First-principles data

| Formula | Space group | Case | Method | Remark | Result |
|---|---|---|---|---|---|
| tetragonal Mg$_{2}$VF$_{6}$ | P4$_{2}$/mnm | 300 K | r2SCAN+U | - | κ$_{L}$ 14 W/m-K; lattice thermal conductivity κ$_{pure}$ of isotopically pure material 15 W/m-K; lattice thermal conductivity κ$_{L}$ for 100 nm grains 10 W/m-K; lattice contribution to the thermal diffusivity 4.8 mm²/s; heat capacity at constant volume (C$_{v}$) 2.97 MJ/(m³ K); specific-heat-weighted anharmonic phonon linewidth in percent of frequency 1.2 |
| cubic GeTe(110) deposited on orthorhombic CaZrO$_{3}$(001) | - | - | r2SCAN+rVV10 with HSE06 band edges | - | valence band lineup (film measured from the substrate) 4.13 eV |
| Cd8Te7Se | F-43m | holes | HSE06 + spin-orbit coupling | - | maximum power factor per unit relaxation time (PF/τ) at 300 K 5.8 ×10¹⁰ W/(m K² s); maximum power factor per unit relaxation time (PF/τ) at 600 K 16 ×10¹⁰ W/(m K² s); maximum power factor per unit relaxation time (PF/τ) at 900 K 27 ×10¹⁰ W/(m K² s) |
| Ca4Al3Sn | Pmm2 | - | r2SCAN meta-GGA | - | electron occupation of the 3p subshell per aluminum atom 2.9; occupied Al 3p band center relative to the Fermi level -1.59 eV; electron occupation of the 5s subshell per tin atom 1.5; occupied Sn 5s band center relative to the Fermi level -7.34 eV; electron occupation of the 5p subshell per tin atom 3.7; occupied Sn 5p band center relative to the Fermi level -2.01 eV |
| monoclinic C$_{9}$H$_{9}$BrO$_{3}$ | P2$_{1}$ | - | r2SCAN+rVV10 shifted to the HSE06 gap | - | n$_{∞}$ 1.72; electronic contribution to the dielectric constant 2.97; n at 589 nm 1.76; double refraction at long wavelengths 0.086; double refraction for 589 nm light 0.096; Abbe number (ν$_{d}$) 28 |
| double perovskite Ba$_{2}$LuIrO$_{6}$ | - | - | r2SCAN meta-GGA | - | C$_{11}$ 308 GPa; C$_{12}$ 83.5 GPa; C$_{44}$ 70.9 GPa |
| nordenskiöldine (CaSn(BO$_{3}$)$_{2}$) | - | - | a hybrid's calculation of manganese's light (HSE06 ΔSCF on r2SCAN+U's structure, scaled to measurement) | - | photon energy of Mn(II) emission 2.342 eV |
| C28H16Cu2F8N2O10 | P-1 | - | r2SCAN+rVV10 | - | electric field gradient (EFG) V$_{zz}$ at nitrogen nuclei -5.21 ×10²¹ V/m²; η of the EFG at N 0.05; unsigned quadrupole coupling constant (QCC) of N 2.57 MHz; highest N NQR frequency 1.96 MHz; electric field gradient (EFG) V$_{zz}$ at copper nuclei -9.58 ×10²¹ V/m²; η of the EFG at Cu 0.04 |
| P-62m Pd2Ge(10-10) on R-3m Pt3Te4(0001) | - | - | r2SCAN+rVV10 | - | work per unit area to separate the interface into two free surfaces 1.47 J m-2; minimum interfacial distance 2.62 Å; contact potential difference Φ(film) − Φ(substrate) -0.0893 eV |
| monoclinic GdCl$_{3}$·6H$_{2}$O | P2/c | - | r2SCAN+rVV10 | - | Gd local moment 6.89 Bohr magnetons |
| SrAu2GeSe2S2 | C2 | - | r2SCAN and r2SCAN+rVV10 | signs depend on the cell's orientation | EO coefficient r22 -0.22 pm/V; EO coefficient r52 0.07 pm/V |
| tetragonal Hf$_{2}$Pd$_{9}$In | P4/mmm | - | r2SCAN meta-GGA | - | electric field gradient (EFG) V$_{zz}$ at indium nuclei 1.43 ×10²¹ V/m²; η of the EFG at In 0.00; unsigned quadrupole coupling constant (QCC) of In 26.7 MHz; highest In NQR frequency 4.45 MHz |
| tetragonal Mn$_{2}$Al$_{3}$ | I4/mmm | - | r2SCAN meta-GGA | - | ħω_p 3.96 eV; √⟨v_F²⟩ 4.96 ×10⁵ m/s; electrical resistivity times electron MFP 16.9 ×10⁻¹⁶ Ω m²; lowest Drude plasma frequency 2.52 eV; ω$_{p}$,max 4.50 eV; best-axis ρλ 13.4 ×10⁻¹⁶ Ω m² |
| ZrZnAl2 | P4/mmm | - | r2SCAN meta-GGA | - | frequency of the lowest Γ-point optical mode (negative values denote imaginary frequencies) 136.2 1/cm |
| Y2OS2 | P21/c | - | r2SCAN meta-GGA | - | electric field gradient (EFG) V$_{zz}$ at oxygen nuclei -0.99 ×10²¹ V/m²; η of the EFG at O 0.46; unsigned quadrupole coupling constant (QCC) of O 0.611 MHz; highest O NQR frequency 0.176 MHz |
| monoclinic AgTe$_{2}$O$_{5}$ | C2/c | same cell size and shape as AgSe$_{2}$O$_{5}$ | r2SCAN+D3(BJ) | - | D(E) averaged from about 0.4 eV below to about 0.4 eV above E$_{F}$ 0.231 states/eV per atom |
| La3B2C2N2 | C2/m | +1% biaxial strain in the (100) plane, other dimensions held | r2SCAN meta-GGA | - | D(E) averaged from about 0.2 eV below to about 0.2 eV above E$_{F}$ 0.227 states/eV per atom; elastic strain energy 1.985 meV/atom; mean in-plane stress (negative in compression) 2.154 GPa |
| CsGaS$_{2}$-mC16 | C2/c | (010) slab | r2SCAN+rVV10 | - | CBM depth below vacuum (semi-local functional) 1.25 eV; surface semilocal ionization energy 5.04 eV |
| ScAl3O6 | P-6m2 | - | r2SCAN meta-GGA | - | harmonic mean of the directional hole effective masses 0.915 m₀ |
| orthorhombic Sc$_{6}$Fe$_{2}$Zn | Immm | - | r2SCAN meta-GGA | - | magnetic transition temperature from mean-field theory (MFT) 935 K; Weiss temperature θ$_{W}$ 927 K; magnon band width 399 meV |
| hexagonal Dy$_{3}$NiGaS$_{7}$ | P6$_{3}$ | - | r2SCAN meta-GGA | - | constant-volume specific heat (Cv, 298 K) 0.326 J g⁻¹ K⁻¹ |
| orthorhombic U(PO$_{4}$)F$_{2}$ | Pmmn | - | r2SCAN+rVV10 shifted to the HSE06 gap | - | refractive index at 589 nm for light polarized along a 1.64; refractive index n$_{b}$ at 589 nm 1.64; RI at 589 nm (along c) 1.63 |
| trigonal CdGa$_{2}$Br$_{2}$Cl$_{6}$ | P-3 | - | r2SCAN+rVV10 shifted to the HSE06 gap | - | n$_{o}$(589 nm) 1.78; RI at 589 nm (along c) 1.86 |
| Sr-ended SrHfO$_{3}$(010)–Ni(111) interface | - | - | r2SCAN+rVV10 | this method failed a lab check: a work of adhesion's change between two substrates | reversible work per unit area to separate the interface into two free surfaces 1.27 J m-2; W$_{ad}$ (capped at 2γ_metal) 1.27 J m-2; Young's contact angle 119 deg |
| spinel MnIn$_{2}$O$_{4}$ | - | - | r2SCAN+U | - | frequency of the highest phonon mode 589 1/cm; phonon band centre 317 1/cm; Debye temperature Θ$_{D}$ based on the mean phonon frequency ⟨ω⟩ 608 K; largest gap in the vibrational density of states (VDOS) 17 1/cm; E$_{ZPE}$ 58.9 meV/atom; constant-volume specific heat (Cv, 298 K) 0.404 J g⁻¹ K⁻¹ |
| cubic Cs$_{2}$NaZrBr$_{6}$ | Fm-3m | - | r2SCAN+rVV10 | - | electric field gradient (EFG) V$_{zz}$ at cesium nuclei -1.03 ×10²¹ V/m²; η of the EFG at Cs 0.27; unsigned quadrupole coupling constant (QCC) of Cs 0.085 MHz; highest Cs NQR frequency 0.018 MHz; electric field gradient (EFG) V$_{zz}$ at sodium nuclei -0.072 ×10²¹ V/m²; η of the EFG at Na 0.09 |
| triclinic C$_{14}$H$_{24}$CuN$_{2}$O$_{10}$S$_{4}$ | P-1 | - | r2SCAN+rVV10 | - | electron DOS mass m$_{de}$ 12 m₀; effective density of states at the conduction band edge at 300 K 9.8e+20 per cm³; energy separation to the next conduction band of the same spin 1.26 eV; ΔE from CBM to opposite-spin CBM 1.23 eV; hole mass 16 m₀; valence band DOS mass 6.2 m₀ |
| orthorhombic CrAlGe | Fdd2 | - | r2SCAN meta-GGA | - | shear modulus μ 68.6 GPa; tensile modulus 163 GPa; Poisson ratio (ν) 0.18; ρ 5.70 g/cm^3; bulk modulus (K) 84.7 GPa; universal anisotropic index 0.27 |
| monoclinic BaFe$_{7}$Sc$_{15}$InS$_{32}$ | Cm | - | r2SCAN meta-GGA | - | largest atom-resolved magnetic moment 3.36 Bohr magnetons; magnetic polarization J 0.04 T; energy of the lowest non-ferromagnetic order relative to the ferromagnetic state -12 meV per magnetic atom |
| IrPd3Pt12 | P4/mmm | - | r2SCAN meta-GGA | - | calculated E$_{gap}$ 0.0 eV |
| Rh5Co | P4/mmm | - | r2SCAN meta-GGA | doubtful | magnetic moment 0.0 μB/atom |
| orthorhombic Rb$_{2}$LiHgBr$_{5}$ | Cmc2$_{1}$ | - | r2SCAN+rVV10 | - | formation energy per atom -1.5 eV atom⁻¹ |